[r2SCAN meta-GGA] Mn2Pd9V (space group No. 123): net spin moment = 0.66 μ_B/atom
[r2SCAN+D3(BJ)] AlIn7P8 (space group No. 38): formation energy per atom = -0.40 eV atom⁻¹
[r2SCAN meta-GGA] CaF6LaNa (space group No. 143): bulk modulus = 79 GPa
[HSE06 hybrid DFT] double perovskite LaMgNaO6Te: theoretical Eg (direct) = 4.74 eV, theoretical Eg (with SOC) = 4.72 eV, theoretical spin-orbit-corrected direct band-gap energy = 4.74 eV
[r2SCAN meta-GGA] Ge3Np (space group No. 221): Raman scattering efficiency of the most intense mode = 0 ×10⁻⁹ per cm per sr, summed Raman efficiency ΣS_i (all peaks) = 0 ×10⁻⁹ per cm per sr
[DFT (PBEsol)] CaF6Ti (space group No. 225), +1% uniaxial strain parallel to [110]: theoretical VBM–CBM gap = 4.88 eV
[DFT (PBEsol)] CdTe2Zn (space group No. 26): lowest zone-centre optic mode frequency (negative when imaginary) = 29.62 cm^-1, average lattice thermal conductivity at 300 K = 5.415 W m⁻¹ K⁻¹, lattice thermal conductivity (κxx + κyy + κzz)/3 at 300 K with one isotope per element = 5.515 W m⁻¹ K⁻¹ [experiment: Cd0.5Zn0.5Te (alloy, F-43m): thermal conductivity 2.473 W/(m K) (295 K, photopyroelectric diffusivity and effusivity)]
[r2SCAN+rVV10] Cr(110) grown on IrP3(110) (remark: this method failed a lab check: work of separation): work of separation per unit area = 3.74 J/m2
[rVV10] C48H20Cl4 (space group No. 2): lowest zone-centre optic mode frequency (negative when imaginary) = 25.39 cm^-1
[r2SCAN with HSE06 band edges] Ge3N4 (space group P31c), Nd on Ge's site, site 6c at 0.08 0.51 0: E_ZPL (electron capture, initial charge 0) = 2.75 eV, Franck–Condon shift for electron capture at charge 0 = 0.72 eV, average phonon energy for electron capture in charge state 0 = 57 meV, lower bound on the electron–phonon coupling strength (Huang–Rhys S) for electron capture at defect charge 0 = 12.7, classical energy barrier to non-radiative electron capture by the defect in charge state 0 = 1.42 eV, emission maximum assuming radiative electron capture by a center of charge 0 = 2.03 eV
[r2SCAN meta-GGA] Ca3F10Sr2 (space group No. 166): formation energy per atom = -4.24 eV atom⁻¹
[r2SCAN meta-GGA] CsH4K3O4 (space group No. 1): electron band mass = 0.44 m_0
[r2SCAN meta-GGA] CsOsC3O3Cl3 (space group P21/c): modulus of elasticity in shear = 3.5 GPa, modulus of elasticity in tension = 9.1 GPa, Poisson coefficient = 0.29, theoretical density = 3.26 g/cm³, hydrostatic bulk modulus = 6.9 GPa, universal anisotropy index (5G_V/GR + KV/KR − 6) = 1.5
[PBE0] baddeleyite-type HfO2, N–Y defect pair (N_O–Y_Hf) (remark: the host may rearrange around N_O–Y_Hf(+1)): metastable transition level ε(+/0) measured from the VBM = 2.46 eV
[r2SCAN meta-GGA] Ca2IrInN (space group P4/mmm): reflectance at 450 nm = 56 %, reflectance at 550 nm = 60 %, reflectance at 633 nm = 60 %, reflectance at 650 nm = 61 %
[r2SCAN with HSE06 band edges] BaSn2O3 (space group C2/c), F on O's site, site 4e at 0 0.63 0.25, in the growth that favours it most: E_form at the VBM (q = 0) = 1.64 eV, E_form at the VBM (q = -1) = 2.65 eV